crystal & space group & system & lab value & functional & remark & result \\
\hline
ZB gallium arsenide & - & - & electronic permittivity = 11 (from oscillator fit to reflectivity, infrared reststrahlen reflectivity) & r2SCAN & - & r2SCAN electronic dielectric constant 11.76 \\
GaBP2 & P3m1 & - & - & PBEsol & - & E_f -0.15 eV/atom \\
Be(OH)F & Ima2 & - & - & r2SCAN & - & mean atomic volume 9.6 A^3/atom \\
LiCoAs & P4/nmm & - & - & r2SCAN & - & bulk modulus K 74 GPa \\
FeCl2 & R-3m & sheet, 3 layers & - & rev-vdW-DF2 & - & cleavage energy 0.24 J/m^2 \\
ilmenite-type cadmium metagermanate & - & - & CdGeO3 (C2/c): volume = 12.98 Å³/atom (diffraction) & PET-OMAD-S (machine-learned potential) & - & mean atomic volume 11.4 A^3/atom \\
AlBP₂ & R3m & - & - & PET-OMat-S (machine-learned potential) & - & mean atomic volume 16.2 A^3/atom \\
LuHgF3 & Pm-3m & - & - & r²SCAN+rVV10 & - & ρ_calc 8.72 g/cm³; signed distance to the hull of all other phases (positive above) 234 meV/atom; cohesion energy 4.93 eV/atom \\
WSi₃C₄ & P3m1 & - & - & PET-OMAD-S (machine-learned potential) & without LO-TO splitting & maximum zone-center phonon frequency (no LO-TO splitting) 845 cm⁻¹ \\
PtCoO₂ delafossite & - & - & - & r2SCAN & doubtful & intraband plasma frequency ωp (E ∥ c) 0.123 eV; ρλ figure of merit for c-axis transport 34040 10⁻¹⁶ Ω m² \\
K₂MgSnTe₄ & I-42m & - & - & HSE06 & - & computed energy band gap 1.62 eV \\
OsO₂ (osmium dioxide) & P4₂/mnm & - & - & WC & - & D(E) averaged from about 0.2 eV below to about 0.2 eV above EF 0.467 states/eV per atom \\
HfTiN & Cmmm & - & - & MACE-MPA-0 (machine-learned potential) & - & arithmetic mean of the Voigt and Reuss shear moduli 110.0 GPa; polycrystalline Young's modulus (Hill) 280.9 GPa; Hill-averaged Poisson ratio 0.277; aggregate compressional wave velocity VP 6.113 km/s; transverse sound velocity vt of the polycrystalline aggregate 3.397 km/s; θD^el 467.8 K \\
NiAs-type SnCu & P6₃/mmc & - & volume = 19.33 Å³/atom (diffraction) & r2SCAN & - & mean atomic volume 18.6 A^3/atom \\
TiN: the TiN(001) surface with 1 O and 2 H added, and 1 Ti removed, structure 3717ed & - & - & - & r2SCAN & - & total energy change from the initial state -1.88 eV \\
Cu₂ZnTiTe₄ & I-42m & - & - & r²SCAN+rVV10 & - & total magnetic moment per atom 0.00 μ_B/atom \\
TaIrGe & Pnma & - & - & PBE & - & mean atomic volume 15.8 A^3/atom \\
Ba2LuTaO6 & Fm-3m & - & - & r2SCAN & - & computed minimum vertical band gap 3.931 eV \\
Cr₅GaGe₂ & I4/mcm & - & - & r2SCAN & - & ρ_calc 6.72 g/cm³; signed distance to the hull of all other phases (positive above) -21 meV/atom; cohesion energy 3.56 eV/atom; total DOS at the Fermi energy 0.58 per eV per atom \\
CaMg₂Bi₂ & P-3m1 & at a pressure of 1 GPa & - & PBEsol & - & elastic stiffness constant C13 25.16 GPa; elastic stiffness constant C33 67.15 GPa; elastic stiffness constant C44 28.31 GPa; Hill-averaged Poisson ratio 0.252; aggregate compressional wave velocity VP 3.599 km/s; transverse sound velocity vt of the polycrystalline aggregate 2.072 km/s \\
Tl₃CrBr₃Cl₂ & C2/c & - & - & r²SCAN+U+rVV10 & - & ρ_calc 6.22 g/cm³; signed distance to the hull of all other phases (positive above) 66 meV/atom \\
CdHgTe₂ & P-4m2 & - & - & PBEsol & - & bulk modulus K 41 GPa \\
Mn₃O₂F₂ & C2/m & - & - & r²SCAN+U & - & ρ_calc 4.36 g/cm³ \\
Sr₈YNi & P-3m1 & - & - & r2SCAN & - & largest atom-resolved magnetic moment 0.09 μ_B; μ_0M_s 0.00 T; modulus of the electron spin polarization P(EF) 41 %; min(E_non-FM) − EFM 291 meV per magnetic atom \\
Nb₂VN₅ & Cmcm & - & - & r2SCAN & - & total magnetic moment per atom 0.00 μ_B/atom \\
K3PS4 & I-43m & - & - & r2SCAN & - & E_f -1.14 eV/atom \\
FeTeCl₇ & R3m & - & - & PBE & - & ρ_calc 2.07 g/cm³; signed distance to the hull of all other phases (positive above) -27 meV/atom; cohesion energy 2.66 eV/atom \\
BaPt₂Sb₂ & C2/m & - & - & r²SCAN, from the optical spectrum & - & intraband plasma frequency 4.08 eV \\
FeGe2SbO8 & Pm & - & - & r²SCAN+U & - & total magnetic moment per atom 0.00 μ_B/atom \\
Sr₅PdSn₄ & P-1 & - & - & r2SCAN & - & mean atomic volume 33.7 A^3/atom \\
antifluorite sodium telluride & - & at a pressure of 4 GPa & - & PBEsol & - & electron band mass 0.21 mₑ \\
Na3AuS2 & R-3c & - & - & HSEsol & - & E_f -0.97 eV/atom \\